{"formula": "CoPt2Cu", "sg": "Pmmm", "xc": "PBEsol+DMFT", "γel [mJ/(mol K²)]": 50.80}
{"formula": "V3In", "sg": "Pm-3n", "case": "at 6 GPa", "xc": "PBEsol+DMFT", "γel [mJ/(mol K²)]": 32.284}
{"formula": "FeAuSb4", "sg": "P2/m", "case": "+1.5% biaxial strain in the (001) plane", "xc": "PBEsol+DMFT", "γel [mJ/(mol K²)]": 11.694}
{"formula": "TlAuH2Cl8", "sg": "P-1", "xc": "r2SCAN+rVV10", "heat capacity at 50 K and constant volume [J/(mol K)]": 110, "heat capacity at 100 K and constant volume [J/(mol K)]": 175, "heat capacity at 200 K and constant volume [J/(mol K)]": 230, "heat capacity at 298 K and constant volume [J/(mol K)]": 253, "heat capacity at 600 K and constant volume [J/(mol K)]": 276, "heat capacity at 1000 K and constant volume [J/(mol K)]": 287}
{"formula": "K2B6H6", "sg": "Fm-3m", "xc": "r2SCAN", "heat capacity at 50 K and constant volume [J/(mol K)]": 46, "heat capacity at 100 K and constant volume [J/(mol K)]": 81, "heat capacity at 200 K and constant volume [J/(mol K)]": 120, "heat capacity at 298 K and constant volume [J/(mol K)]": 164, "heat capacity at 600 K and constant volume [J/(mol K)]": 249, "heat capacity at 1000 K and constant volume [J/(mol K)]": 295}
{"formula": "In3SeF7", "sg": "P3m1", "xc": "r2SCAN+rVV10", "vibrational contribution to the entropy at 50 K [J/(mol K)]": 52, "vibrational contribution to the entropy at 100 K [J/(mol K)]": 119, "vibrational contribution to the entropy at 200 K [J/(mol K)]": 239, "vibrational contribution to the entropy at 298 K [J/(mol K)]": 329, "vibrational contribution to the entropy at 600 K [J/(mol K)]": 507, "vibrational contribution to the entropy at 1000 K [J/(mol K)]": 644}
{"formula": "InBiTe2", "sg": "R3m", "xc": "PBEsol", "entropy at 298.15 K [J/(mol K)]": 213.12}
{"formula": "Bi2O2Se", "sg": "I4/mmm", "case": "at 2.5 GPa", "experiment": "Bi2O2Se (I4/mmm): standard entropy 179.9 J/(mol K) (298 K, temperature dependence of measured decomposition pressure)", "xc": "PBEsol", "entropy at 298.15 K [J/(mol K)]": 164.45}
{"formula": "Bi", "sg": "I4/mmm", "experiment": "Bi (A7, R-3m): density 9.79 g/cm³ (298 K); Bi (R-3m): cohesive energy 2.18 eV per atom (0 K), Sommerfeld coefficient 0.008 mJ/(mol K²)", "xc": "r2SCAN+rVV10", "E_hull [meV per atom]": 79, "energy of cohesion [eV per atom]": 2.47, "DOS at EF [per eV per atom]": 0.48, "bare linear specific-heat coefficient γb [mJ/(mol K²)]": 1.14, "ρ_calc [g/cc]": 10.35, "formation energy with SOC [eV per atom]": 0.082}
{"formula": "Hf3Zr3FeBi2", "sg": "P-62m", "xc": "PBEsol+DMFT", "γel [mJ/(mol K²)]": 25.920}
{"formula": "LiCa3PtO6", "sg": "R-3c", "xc": "r2SCAN", "E_hull [meV per atom]": 0.0, "energy of cohesion [eV per atom]": 5.08, "DOS at EF [per eV per atom]": 0.38, "bare linear specific-heat coefficient γb [mJ/(mol K²)]": 9.8, "ρ_calc [g/cc]": 5.27, "formation energy with SOC [eV per atom]": -2.315}
{"formula": "CaF2-type PtAl2", "xc": "r2SCAN", "heat capacity at 50 K and constant volume [J/(mol K)]": 15.9, "heat capacity at 100 K and constant volume [J/(mol K)]": 37.8, "heat capacity at 200 K and constant volume [J/(mol K)]": 60.9, "heat capacity at 298 K and constant volume [J/(mol K)]": 67.8, "heat capacity at 600 K and constant volume [J/(mol K)]": 72.9, "heat capacity at 1000 K and constant volume [J/(mol K)]": 74.1}